First-principles data

r²SCAN run on Tb₂Co₃Si₅ (space group Ibam) finished: volume = 14.7 Å³/atom; vs measured: Tb2Co3Si5 (C2/c): volume = 14.81 Å³/atom (diffraction)
MACE-MPA-0 (machine-learned potential) run on SrCaCo4C4 (space group I422) finished: volume = 15.4 Å³/atom
rVV10 run on Sn₄Ta₄TeSe₃ (space group I4mm), +1% (001) biaxial strain finished: volume = 24.8 Å³/atom
r²SCAN run on V₃Be₇Si₂ (space group R3m) finished: volume = 9.9 Å³/atom
PET-OMat-S+D3(BJ) (machine-learned potential) run on ordered Mg₀.₅Zn₀.₅O (space group P-6m2), +1% (10-10) biaxial strain finished: volume = 11.4 Å³/atom
r²SCAN run on Ir₃ZnAl₂ (space group P4/mmm) finished: volume = 13.4 Å³/atom
r²SCAN run on TaCoNiIr (space group Pmmm) finished: volume = 13.0 Å³/atom
r²SCAN run on Sc6Pd2In (space group Immm) finished: volume = 21.8 Å³/atom